* lanthanum magnesium platinum germanide LaMgPt2Ge2 (space group P-3m1): DFT (r2SCAN) convex hull distance ΔE_hull 26 meV atom⁻¹, E_coh 5.08 eV/atom, electronic density of states at the Fermi level N(EF) 0.45 per eV per atom, γ_band 6.36 mJ/(mol K²), calculated density 9.91 g/cm3, energy of formation including the spin-orbit interaction -0.936 eV/atom
* LiNi2P2 (space group I4/mmm): DFT (r2SCAN) convex hull distance ΔE_hull 0.0 meV atom⁻¹, E_coh 4.18 eV/atom, electronic density of states at the Fermi level N(EF) 0.48 per eV per atom, γ_band 5.65 mJ/(mol K²), calculated density 4.85 g/cm3
* amorphous ZnO-Ga2O3 (molar ratio 88.3:11.7): r2SCAN+rVV10 (remark: a learned potential made the glass) S_vib(300 K) 2.78 k_B per atom, zero-point vibrational energy 60.6 meV atom⁻¹
* vanadium gallium oxide VGaO2 (space group R-3m): PBEsol+DMFT γel 12.788 mJ/(mol K²)
* Mg-Pt-Ag-Au compound Mg4Pt2AgAu (space group R-3m): DFT (r2SCAN) convex hull distance ΔE_hull 10 meV atom⁻¹, E_coh 3.72 eV/atom, electronic density of states at the Fermi level N(EF) 0.30 per eV per atom, γ_band 5.76 mJ/(mol K²), calculated density 9.97 g/cm3, energy of formation including the spin-orbit interaction -0.641 eV/atom
* Zr-Re compound ZrRe2 (space group P6_3/mmc): DFT (r2SCAN) superconducting pairing gap 1.5 meV, relative spread of SC gap values 25 %, London penetration depth λL 66 nm, superconducting coherence length 29 nm, γ (with electron-phonon mass enhancement) 10 mJ/(K² mol of formula units), electronic density of states N(EF) for both spin directions 0.73 per eV per atom [experimental value: Sommerfeld coefficient 12.9 mJ/(mol K²) (at low temperatures, from the heat capacity, on a polycrystal)]
* strontium rhodium silicide Sr2RhSi3 (space group Fmmm): DFT (r2SCAN) convex hull distance ΔE_hull 55 meV atom⁻¹, E_coh 4.48 eV/atom, electronic density of states at the Fermi level N(EF) 0.50 per eV per atom, γ_band 7.14 mJ/(mol K²), calculated density 4.35 g/cm3
* layered antiperovskite I2Na4O: DFT (r2SCAN) CV at 50 K 67.2 J/(mol K), CV at 100 K 117.6 J/(mol K), CV at 200 K 153.3 J/(mol K), CV at 298 K 163.8 J/(mol K), CV at 600 K 171.5 J/(mol K), CV at 1000 K 173.6 J/(mol K)
* rubidium gold germanide Rb3AuGe4 (space group Pmmn): DFT (r2SCAN) CV at 50 K 112.8 J/(mol K), CV at 100 K 161.6 J/(mol K), CV at 200 K 188.0 J/(mol K), CV at 298 K 193.6 J/(mol K), CV at 600 K 198.4 J/(mol K), CV at 1000 K 199.2 J/(mol K)
* Nb-Pd compound NbPd3 (space group P6_3/mmc): PBEsol+DMFT γel 6.480 mJ/(mol K²)
* calcium copper nitride Ca6Cu2N (space group P2_1/c): DFT (r2SCAN) convex hull distance ΔE_hull 40 meV atom⁻¹, E_coh 3.10 eV/atom, electronic density of states at the Fermi level N(EF) 0.47 per eV per atom, γ_band 9.90 mJ/(mol K²), calculated density 2.61 g/cm3
* Pt-Cu-Ag compound Pt5Cu6Ag (space group Cmmm): DFT (r2SCAN) convex hull distance ΔE_hull 39 meV atom⁻¹, E_coh 4.68 eV/atom, electronic density of states at the Fermi level N(EF) 0.49 per eV per atom, γ_band 13.9 mJ/(mol K²), calculated density 14.92 g/cm3, energy of formation including the spin-orbit interaction -0.112 eV/atom